Simulation summary

r²SCAN+rVV10 with HSE06 band edges gives the rhombohedral chromium germanium telluride (0001)/trigonal lanthanum oxide (0001) interface a ΔEv (CrGeTe3 relative to La2O3) of 1.15 eV. r²SCAN gives a dilute Al solute in α-CTa2 (remark: it replaces Ta; with a chemical potential of -0.64 eV for the replaced atom) a solution energy relative to the elemental solute of 1.15 eV. r²SCAN gives Ru5Sc4Ta (space group P4/mmm) a ⟨q_Bader⟩(Sc) of 1.49 e, a ⟨q_Bader⟩(Ta) of 1.32 e and a ⟨q_Bader⟩(Ru) of -1.45 e. r²SCAN predicts that GaHfPd (space group P-62c) has an abs. cross section per particle volume (small sphere in water, 400–700 nm) of 12 μm²/μm³ and an abs. cross section per particle volume (small sphere in water, 700–1350 nm) of 3.4 μm²/μm³. r²SCAN+rVV10 predicts that Ti-Hf-Y-O glass (cation ratio Ti:Hf:Y = 44:32:24) (remark: a learned potential made the glass; this method failed its lab check; its conductivities tend to be low) has an AF thermal conductivity at 600 K of 1.09 W/(m·K). r²SCAN shifted to the HSE06 gap gives Sr2CuO2F (space group R-3m) a photon energy hν at the 1 per micron onset of direct absorption of 4.52 eV, a theoretical absorption onset energy minus bandgap of 0.69 eV, a photon energy hν at the 10 per micron onset of direct absorption of 4.65 eV, a direct absorption coefficient at 589 nm of 0.00 per μm and a maximum theoretical PV efficiency for a 0.5-micrometer-thick absorber (direct absorption only) of 0.0 %. PET-OMAD-S (machine-learned potential) gives BBa2IN2 (space group R-3m) (remark: without LO-TO splitting) a highest Γ-point phonon frequency of 1692 cm-1. r²SCAN predicts that Li6OTe2 (space group P-3m1) (remark: without LO-TO splitting) has a highest Γ-point phonon frequency of 522 cm-1. r²SCAN+rVV10 predicts that the (3 0 1) face of Sb2Te3 (space group Pnma) has an E_surf of 0.25 J m-2. r²SCAN gives Ga3Pt2Y2 (space group C2/m) a bare plasma frequency ωpl of 3.94 eV, a square root of the mean-square Fermi velocity of 4.49 ×10⁵ m/s, a ρ0 × λ of 16.8 ×10⁻¹⁶ Ω m², a plasma frequency along the direction where it is lowest of 2.88 eV, a plasma frequency along the direction where it is highest of 4.76 eV and an electrical resistivity times electron mean free path (ρ·λ) for transport along the best axis of 13.2 ×10⁻¹⁶ Ω m². r²SCAN and r²SCAN+rVV10 predicts that GePb2S4 (space group P21/c) has an electronic part of the relative permittivity (εel) of 7.53, an ionic dielectric constant of 18.6, an index of refraction (n) of 2.74, a linear birefringence of 0.212, a reflectance R (hν < Eg) of 0.217 and a high-frequency polarizability α∞ of 29.2 Å³ per formula unit. r²SCAN gives the (001) surface of La2RhGa (space group P21/m) (ending in La over Ga) a mean in-plane tensile surface stress of 0.9 N/m. r²SCAN+rVV10 predicts that a cadmium-for-aluminum substitution (Cd(Al)) in AlAs2In5P4 (space group Pm) (on 1 of 4 sublattice sites) has a ΔE_sub of 1.69 eV. r²SCAN gives antifluorite Cu2Se a modulus of elasticity in shear of 9 GPa and a modulus of elasticity of 27 GPa. PBEsol predicts that Ge4Si (space group R-3m) has a mean atomic volume of 22.2 Å^3/atom. r²SCAN gives Al3AuLa4 (space group P4/mmm) a nearest-neighbour bond length d(La–Au) of 3.27 Å and a nearest-neighbour bond length d(La–Al) of 3.29 Å. N12 predicts that KRb3Li4Te4 (space group I4mm) (-1% biaxial strain in the (001) plane) has a theoretical lowest direct bandgap of 2.149 eV. r²SCAN predicts that La2Mg4PdAu (space group Amm2) has a theoretical SOC-corrected band gap of 0.00 eV. r²SCAN+U+rVV10 gives Br4MnTl (space group P-1) a monolayer thickness excluding van der Waals radii of 3.10 Å, a bulk layer spacing d of 5.64 Å and a nearest atom-pair distance across the interlayer gap of 3.42 Å. r²SCAN + spin-orbit coupling predicts that electrons in Ag2F6Pt (space group R-3) (remark: The electrons are so heavy that they may hop rather than move in bands, which the calculation assumes) has a largest ratio of power factor to scattering time at 300 K of 15 ×10¹⁰ W/(m K² s), a largest ratio of power factor to scattering time at 600 K of 14 ×10¹⁰ W/(m K² s) and a largest ratio of power factor to scattering time at 900 K of 12 ×10¹⁰ W/(m K² s). BEEF-vdW gives InPd2 (space group C2/m) a mean atomic volume of 17.5 Å^3/atom. HSE06 + spin-orbit coupling gives CdIn4As4S (space group R3m) a Seebeck coefficient along a at zero doping and T = 300 K of -371 μV/K, a Seebeck coefficient along a at zero doping and T = 600 K of -235 μV/K, a Seebeck coefficient along a at zero doping and T = 900 K of -175 μV/K, a Sc (undoped, 300 K) of -706 μV/K, a Sc (undoped, 600 K) of -392 μV/K and a Sc (undoped, 900 K) of -291 μV/K. r²SCAN gives ZnTa2O6 (space group Imm2) a bulk modulus B0 of 192 GPa. r²SCAN+U gives MnO8SbTi2 (space group Cmmm) a u_rms(Mn) along a at 298 K of 0.063 Å, an rms displacement of Mn along the b axis at 298 K of 0.064 Å, an rms displacement of Mn along c at 298 K of 0.051 Å, a u_rms(Ti) along a at 298 K of 0.068 Å, an rms displacement of Ti along the b axis at 298 K of 0.078 Å and an rms displacement of Ti along c at 298 K of 0.061 Å. MACE-MPA-0 (machine-learned potential) gives A15 PtV3 (space group Pm-3n) a mean atomic volume of 13.9 Å^3/atom. Experiment gives it a volume of 13.89 Å³/atom (diffraction). r²SCAN+rVV10 predicts that fcc nickel(100) grown on titanium disilicide (010) [Cmcm] has a W_sep of 5.95 J m-2, a shortest distance across the interface of 2.30 Å and a contact potential of -0.28 eV. WC predicts that C4SiTa2W (space group P3m1) has a theoretical energy band gap of 0.00 eV. r²SCAN+rVV10 shifted to the HSE06 gap predicts that AgBr6Li2Y (space group C2) has a refractive index along the c axis at 589 nm of 1.93, a refractive index along a* (λ = 589 nm) of 1.94 and a n (E ∥ b, λ = 589 nm) of 1.94. r²SCAN+rVV10 with HSE06 band edges gives the sulfur self-interstitial (S(i)) in P4Pr3Rb3S16 (space group P-1) (at the chemical potential limit most favorable to the defect) an E_form at the VBM (q = +2) of -0.17 eV, an E_form at the VBM (q = +1) of 0.14 eV, an E_form at the VBM (q = 0) of 0.85 eV and an E_form at the VBM (q = -2) of 6.59 eV. r²SCAN+rVV10 gives hexagonal YCu5(0001) grown on zinc-blende zinc telluride (110) a shortest distance across the interface of 2.40 Å and an interfacial dipole energy of 0.01 eV. r²SCAN predicts that CaIrGe3 (space group I4mm) has a ⟨q_Bader⟩(Ca) of 1.44 e, a ⟨q_Bader⟩(Ir) of -1.27 e and a ⟨q_Bader⟩(Ge) of -0.06 e. PBEsol gives Ge4PbSe5 (space group Immm) an E_f of -0.27 eV/atom.